DFT results

crystal	space group	case	functional	remark	result	measured
monoclinic Cr2VWO8	#12	transition: Curie	PBE+U fit to orders, mean field	-	mean-field estimate of the Curie point from Jij fitted to spin-configuration energies 172 K	-
monoclinic (CNCl)(CCl4)	#11	-	r2SCAN+D4	-	energy above the lowest-energy combination of other phases 189 meV/atom	-
monoclinic ZrSnS3Te	#4	superlattice with a 4 + 4 repeat	PET-OMAD-S (machine-learned potential)	-	polycrystalline shear modulus in the Voigt-Reuss-Hill approximation 5.77 GPa; isotropic Young's modulus in the Voigt–Reuss–Hill (VRH) scheme 14.53 GPa; ν_VRH 0.259; vL (polycrystal) 2.121 km s⁻¹; transverse acoustic velocity vT in polycrystalline form 1.209 km s⁻¹; θD from elastic constants 128.2 K	-
hexagonal HfTaC2	#187	-	optB88-vdW	-	volume 14.0 Å³/atom	-
Na2SrZnSb2	Pmc21	-	DFT-HSE06	-	calculated minimum direct band gap 0.60 eV	-
perovskite potassium magnesium trifluoride	-	+1.6% biaxial strain parallel to (001)	DFT-PBEsol	without LO-TO splitting	highest phonon wavenumber at q = 0 (without LO–TO splitting) 498 1/cm	unstrained KMgF3 (Pm-3m): highest zone-centre phonon 456.7 cm⁻¹ (single crystal, infrared reflectivity at room temperature)
tetragonal CsTiF5	#123	-	DFT-PBEsol	-	ρ_calc 3.37 g/cm³	-
trigonal BeAuScS3	#164	temperature: 300	Boltzmann equation in PET-OMAD, on a structure that the potential relaxed and DFT didn't	-	relative coherence contribution to the lattice thermal conductivity at room temperature (BTE, machine-learned potential) 4 %; 4-phonon scattering normalised by total scattering for heat-transporting modes at room temperature (phonon Boltzmann equation, MLFF) 8 %; thermal-conductivity-weighted median phonon mean free path at room temperature from the BTE with a machine-learning interatomic potential 14.3 nm	-
orthorhombic ScOF (scandium oxyfluoride)	#59	-	DFT-HSE06	-	calculated minimum direct band gap 6.54 eV	-
diamond (carbon)	-	-0.8% biaxial strain parallel to (001)	PBE0@PBE	-	calculated minimum direct energy gap 7.582 eV	unstrained C (diamond, Fd-3m): smallest direct gap 7.3 eV
wurtzite aluminum nitride	-	-0.75% biaxial strain parallel to (0001)	DFT-PBEsol	without LO-TO splitting	highest phonon wavenumber at q = 0 (without LO–TO splitting) 722 1/cm	AlN (F-43m): highest zone-centre phonon 646 cm⁻¹ (film, infrared spectroscopic ellipsometry)
orthorhombic CuC6N4H8	#43	-	DFT-r2SCAN	-	ρ_calc 1.72 g/cm³; energy above the lowest-energy combination of other phases 189 meV/atom; cohesive energy (E_coh) 4.61 eV/atom	-
hexagonal BaAgAs	#194	-	DFT-r2SCAN	-	ε_elec from r2SCAN 12.98	-
trigonal Bi2Pt3Se6	#156	-	DFT-r2SCAN	-	volume 25.4 Å³/atom	-
GeS	Cmcm	-	DFT-PBE	-	E_form -0.22 eV/atom	GeS (Pnma): formation enthalpy -69 kJ/mol (298 K)
β-Na2S2	P63/mmc	-	DFT-r2SCAN	-	ρ_calc 2.08 g/cm³; energy above the lowest-energy combination of other phases -15 meV/atom; cohesive energy (E_coh) 3.02 eV/atom	density 2.05 g/cm³ (β, Li2O2 type)
8H-silicon carbide	#186	initialized in form 2 of P63mc	DFT-PBEsol	-	min. optical phonon freq. at Γ (imag. as negative) 109.7 1/cm; phonon thermal conductivity perpendicular to the c-axis at room temperature 388.4 W/m-K	SiC (6H, P63mc): thermal conductivity 4.9 W/(cm K) (in the basal plane, 298 K)
rhombohedral LaMoN3	#167	nonmagnetic calculation	DFT-r2SCAN	-	E_form -1.02 eV/atom	-
hexagonal Hf3B2N2	#187	-	DFT-r2SCAN	-	calculated bandgap energy 0.00 eV	-
zinc-blende boron phosphide	#216	at 6 GPa	DFT-PBEsol	without LO-TO splitting	highest phonon wavenumber at q = 0 (without LO–TO splitting) 837 1/cm	BP (zinc blende, F-43m) at ambient pressure: highest zone-centre phonon 794 cm⁻¹ (300 K, Raman scattering)
hexagonal SrCuSi	#194	-	DFT-r2SCAN	-	smallest principal value of the phonon-limited resistivity tensor at room temperature 15.15 uOhm cm; resistivity anisotropy ρ_max/ρ_min 28.38; phonon-limited resistivity at 77 K from the Ziman formula (r2SCAN) 3.30 uOhm cm; phonon-limited (1/ρ)(dρ/dT) at room temperature from r2SCAN 0.369 % per K; Drude relaxation time at room temperature (r2SCAN) 9.3 fs; ħω_p (r²SCAN) 4.85 eV	-
hexagonal Ti3PdC2	#194	-	DFT-r2SCAN	-	volume 12.2 Å³/atom	-
trigonal AgZrIO6	#149	-	HSE06+D3	-	calculated bandgap energy 2.22 eV	-
trigonal LaPtAsO6	#149	-	DFT-r2SCAN	-	volume 13.0 Å³/atom	-
tetragonal Cr2CuAu	#123	-	DFT-PBE	-	calculated bandgap energy 0.00 eV	-
RhTe2	Pa-3	-	DFT-PBE	-	bulk modulus K 97 GPa	-
zinc-blende cobalt monoxide	#216	double counting: following, kelvin: 600	PBEsol+DMFT at 600 K, paramagnetic	-	calculated paramagnetic-phase band gap from dynamical mean-field theory 2.7 eV; largest persistent on-site moment along one axis in the paramagnetic DMFT solution 2.8 Bohr magnetons; maximum instantaneous local moment along a single axis (DMFT) 2.87 Bohr magnetons	-
CuPt-ordered GaAs0.5P0.5	-	-	r2SCAN+rVV10	-	magnetic moment 0.00 μB per atom	-
Li2MgGeO4	C2/m	-	DFT-PBEsol	-	static relative permittivity 20.7	-
tetragonal Hf6InPb	#123	-	DFT-r2SCAN	-	ρ_calc 13.10 g/cm³; energy above the lowest-energy combination of other phases -7 meV/atom; cohesive energy (E_coh) 5.56 eV/atom; electronic density of states at the Fermi level N(EF) 0.39 per eV per atom	-
rhombohedral AuCrSeS	#160	-	DFT-r2SCAN	-	maximum eigenvalue of the hole effective-mass tensor 0.64 mₑ; energy separation between the highest and second-highest valence bands at the VBM k-point 0.00 eV; closest approach in energy of the next band to the lowest conduction band in the vicinity of the CBM 0.58 eV; closest approach in energy of the top valence band to the next lower band around the VBM 0.00 eV	-
hexagonal Ba2Mn2Sb2O	#194	-	DFT-PBE	-	largest local moment 3.41 Bohr magnetons; saturation magnetisation μ_0M_s 0.00 T; FM stabilisation energy against the most favourable competing order -182 meV per magnetic atom	-